DFT results

| formula | space group | system | lab value | method | remark | calculated bandgap [eV] |
|---|---|---|---|---|---|---|
| Li6PO5I | F-43m, cubic | - | - | hybrid DFT (HSE06) | - | 6.91 |
| Sr4Te3 | R-3m, rhombohedral | uniaxial [1-100] strain of -0.8% | - | hybrid DFT (HSE06) | - | 0.00 |
| Y2HfO5 | Cmcm, orthorhombic | - | - | DFT (r2SCAN) | - | 4.74 |
| CdZnSeTe | R3m | +1.6% biaxial strain in the (10-10) plane, other dimensions held | - | hybrid DFT (HSE06) | - | 1.45 |
| Ge3SiTe4 | R3m, rhombohedral | - | - | r²SCAN+rVV10 | - | 0.21 |
| CaZnO2 | Pmmn, orthorhombic | +2.4% (001) biaxial strain | - | HSE06@PBE | - | 3.99 |
| Sm3CuSiS7 | P63, hexagonal | - | - | hybrid DFT (HSE06) | 4f levels left out | 2.58 |
| YAgHfS4 | Imma, orthorhombic | - | - | DFT (PBEsol) | - | 0.53 |
| PbCeI6 | C2/c, monoclinic | - | - | r²SCAN+rVV10 | - | 0.79 |
| Mg4CuAg3Sb4 | I-4c2, tetragonal | - | - | hybrid DFT (HSE06) | - | 0.20 |
| In3PTe3 | Pmn21, orthorhombic | - | - | r²SCAN+rVV10 | - | 0.23 |
| C19H12N2O2S | P-1, triclinic | - | - | r²SCAN+rVV10 | - | 1.78 |
| NbSn2SSe5 | P3m1, trigonal | P = 1.5 GPa | - | HSE06+D3(BJ) | - | 0.00 |
| K2AlF5 | Cmcm, orthorhombic | - | - | hybrid DFT (HSE06) | - | 8.39 |
| CsNbOBrCl3 | P1 | on the lattice of CsVOBrCl3 | - | AM05 | - | 2.01 |
| Ge4Te3S | Pc, monoclinic | - | - | G0W0 with spin-orbit coupling | - | 0.87 |
| Sb4Se3S3 | P21/m | - | Sb4Se3S3 (alloy, Pnma): band gap = 1.33 eV (nanostructure, optical absorption) | GW (G0W0 from r²SCAN) | - | 1.59 |
| pyrochlore-type Sc2Si2O7 | - | - | - | hybrid DFT (HSE06) | - | 5.67 |
| Li3Ce2ZrS6 | C2/m, monoclinic | - | - | hybrid DFT (HSE06) | - | 0.00 |
| MgTa5O12 | C2, monoclinic | fixed MgV5O12 cell | - | DFT (r2SCAN) | doubtful: a missing or small moment may come from starting with too little spin, or none | 0.00 |
| Hf3Ru2 | P4/mmm | - | - | DFT (r2SCAN) | - | 0.00 |
| Na3GdMn3O3(AsO4)3 | P63/m, hexagonal | - | - | r²SCAN+U | - | 1.54 |
| Ba2Cu3Ga | Pmm2 | - | - | DFT (LDA) | - | 0.00 |
| orthorhombic In2W3O12 | - | - | - | DD-RSH-CAM | - | 8.63 |